NaI (Fm-3m): theory against experiment

### Young's modulus
| source | value | notes |
|---|---|---|
| HSE06 | 22.5 GPa | calculated |
| B3LYP | 20.6 GPa | calculated |
| revPBE+D3 | 28.2 GPa | calculated |
| PBE | 21.11 GPa | calculated |
| rVV10 | 24.9 GPa | calculated |
| PBE0 | 22.7 GPa | calculated |
| BLYP | 18.4 GPa | calculated |
| LDA | 27.48 GPa | calculated |
| PBEsol | 23.3 GPa | calculated |
| PBE+D3 | 26.7 GPa | calculated |
| r2SCAN+rVV10 | 27.7 GPa | calculated |
| vdW-DF-cx | 24 GPa | calculated |
| r2SCAN | 25.3 GPa | calculated |
| HSE06+D3 | 30.2 GPa | calculated |
| experiment | 22 GPa | - |
| experiment | 21.85 GPa | NaCl structure, polycrystal, 298 K, Voigt-Reuss-Hill average of single-crystal constants, from single-crystal elastic constants |

### Volume
| source | value | notes |
|---|---|---|
| revPBE+D3 | 31.85 Å³/atom | calculated |
| HSE06 | 34.17 Å³/atom | calculated |
| PET-MAD (a learned potential that was trained on r2SCAN), at its own relaxed structure and not DFT's | 33.12 Å³/atom | calculated |
| TPSS | 34.37 Å³/atom | calculated |
| r2SCAN | 33.55 Å³/atom | calculated |
| SevenNet-0 (machine-learned potential) | 34.54 Å³/atom | calculated |
| PBE | 34.85 Å³/atom | calculated |
| BEEF-vdW | 34.92 Å³/atom | calculated |
| PET-OMATPES (a learned potential that was trained on r2SCAN), at its own relaxed structure and not DFT's | 33.48 Å³/atom | calculated |
| HSE06+D3 | 31 Å³/atom | calculated |
| MS2 | 33.49 Å³/atom | calculated |
| PBE0 | 34.14 Å³/atom | calculated |
| LDA | 30.71 Å³/atom | calculated |
| PBEsol | 32.84 Å³/atom | calculated |
| experiment | 33.90 Å³/atom | diffraction |

### Heat capacity at 300 K
| source | value | notes |
|---|---|---|
| PET-OMAD-S (machine-learned potential) | 52.3 J/(K mol NaI) | calculated |
| PBE | 52.82 J/(K mol NaI) | calculated |
| PBEsol | 52.16 J/(K mol NaI) | calculated |
| LDA | 51.56 J/(K mol NaI) | calculated |
| experiment | 52.09 J/(mol K) | heat capacity, 298 K |
| experiment | 12.48 cal/(mol K) | heat capacity, 298 K |
| experiment | 52.1 J/(mol K) | heat capacity, 298 K |